| Compound | Symmetry | Case | Theory | Result | expt. |
|---|---|---|---|---|---|
| monoclinic NaSiS2 | No. 10 | - | HSE06 | theoretical direct band gap 2.75 eV | - |
| tetragonal LiYF4 | No. 88 | structure relaxed at the r²SCAN level | CAM-B3LYP | theoretical direct band gap 13.56 eV | band gap 10.3 eV (scheelite, single crystal) |
| Ce(IO3)2F2 | Pna21 | - | HSE06 | theoretical direct band gap 2.83 eV; theoretical band gap including spin-orbit coupling 2.68 eV; theoretical lowest direct energy gap with spin–orbit effects 2.68 eV | - |
| SrZr(AsO4)2 | C2/m | - | HSE06 | theoretical direct band gap 5.41 eV; theoretical band gap including spin-orbit coupling 5.41 eV | - |
| orthorhombic SrHf4N6 | No. 63 | - | HSE06 | theoretical direct band gap 1.39 eV; theoretical band gap including spin-orbit coupling 1.39 eV; theoretical lowest direct energy gap with spin–orbit effects 1.39 eV | - |
| orthorhombic Li5MnBr8 | No. 65 | - | r²SCAN+U | theoretical direct band gap 0.42 eV | - |
| monoclinic Rb2TcCl4F2 | No. 12 | - | HSE06 | theoretical direct band gap 3.22 eV | - |
| PdAsS | Pbcn | - | HSE06 | theoretical direct band gap 1.62 eV; theoretical band gap including spin-orbit coupling 1.46 eV | - |
| NiMnCl4 | P2/m | - | r²SCAN+U+rVV10 | theoretical direct band gap 2.68 eV | - |
| orthorhombic LaGaO3 | - | structure relaxed at the r²SCAN level | DD-RSH-CAM with spin-orbit coupling | theoretical direct band gap 6.55 eV | band gap 4.4 eV |
| C14H32CaN10O16 | P-1 | - | HSE06 | theoretical direct band gap 3.29 eV; theoretical band gap including spin-orbit coupling 3.27 eV | - |
| monoclinic Na3HgAs | No. 11 | - | HSE06 | theoretical direct band gap 0.55 eV; theoretical band gap including spin-orbit coupling 0.36 eV; theoretical lowest direct energy gap with spin–orbit effects 0.52 eV | - |